{"formula": "SrLaFeReO6", "sg": "P4/mmm", "xc": "r2SCAN+U", "net moment [μB/atom]": 0.00}
{"formula": "TiMoCo3Pt3", "sg": "P-4m2", "xc": "DFT-r2SCAN", "net moment [μB/atom]": 0.49}
{"formula": "K4Pr2TeSe2S4", "sg": "P2", "xc": "DFT-r2SCAN", "remark": "4f moments left out", "net moment [μB/atom]": 0.00}
{"formula": "ReWCr10", "sg": "C2/m", "xc": "DFT (LDA)", "remark": "doubtful: the run may have ended in a false, metastable or unconverged electronic or spin state", "net moment [μB/atom]": 0.00}
{"formula": "CrAl2", "case": "(001) surface slab, thickness of about 12 Å, with substitution of the outermost Al by In", "xc": "DFT-HSE06", "net moment [μB/atom]": 1.12}
{"formula": "AmTeO5", "sg": "P-1", "xc": "DFT-r2SCAN", "net moment [μB/atom]": 0.00}
{"formula": "Ti3Mn2Ga6", "sg": "Pmmn", "xc": "DFT-r2SCAN", "net moment [μB/atom]": 0.00}
{"formula": "ThCo2H6", "sg": "P6/mmm", "xc": "DFT-r2SCAN", "net moment [μB/atom]": 0.00}
{"formula": "Lu2NS", "sg": "P63/mmc", "xc": "DFT-r2SCAN", "net moment [μB/atom]": 0.00}
{"formula": "CsBaMoF6", "sg": "Imma", "xc": "r2SCAN+U", "net moment [μB/atom]": 0.33}
{"formula": "Ag4AlIr3(SO4)8", "sg": "C2/m", "xc": "DFT-HSE06", "net moment [μB/atom]": 0.00}
{"formula": "Cu2GeTeS2", "sg": "Imm2", "xc": "DFT-r2SCAN", "net moment [μB/atom]": 0.00}
{"formula": "HfTa2Si2N6", "sg": "R-3m", "xc": "DFT-r2SCAN", "net moment [μB/atom]": 0.00}
{"formula": "TaMnPd6", "sg": "P4/mmm", "xc": "r2SCAN-L", "net moment [μB/atom]": 0.57}
{"formula": "Li3Ni4SbO8", "sg": "C2/m", "xc": "DFT-HSE06", "net moment [μB/atom]": 0.25}
{"formula": "Mn3HF5", "sg": "Cmmm", "xc": "r2SCAN+U", "net moment [μB/atom]": 0.00}
{"formula": "Hg2PI", "sg": "Pmma", "xc": "HSE06+D3", "net moment [μB/atom]": 0.00}
{"formula": "C22H34MnN6O12", "sg": "P-1", "xc": "r2SCAN+rVV10", "net moment [μB/atom]": 0.07}
{"formula": "La3FeGe2", "sg": "Pnma", "xc": "DFT-r2SCAN", "net moment [μB/atom]": 0.18}
{"formula": "CoTeSe", "sg": "P2_13", "xc": "DFT-r2SCAN", "net moment [μB/atom]": 0.33}
{"formula": "Cs4MnFe3O8", "sg": "C2", "xc": "DFT-HSE06", "net moment [μB/atom]": 0.00}
{"formula": "cobalt", "sg": "Cmcm", "case": "ferromagnetic configuration", "xc": "DFT-PBEsol", "net moment [μB/atom]": 1.58, "observed": "Co (P63/mmc): saturation moment per atom = 1.71 μB"}
{"formula": "Ti2CoPt2CuAl2", "sg": "P-4m2", "xc": "DFT-r2SCAN", "net moment [μB/atom]": 0.00}
{"formula": "LaTi2Al20", "sg": "Fd-3m", "xc": "DFT-PBE", "net moment [μB/atom]": 0.00}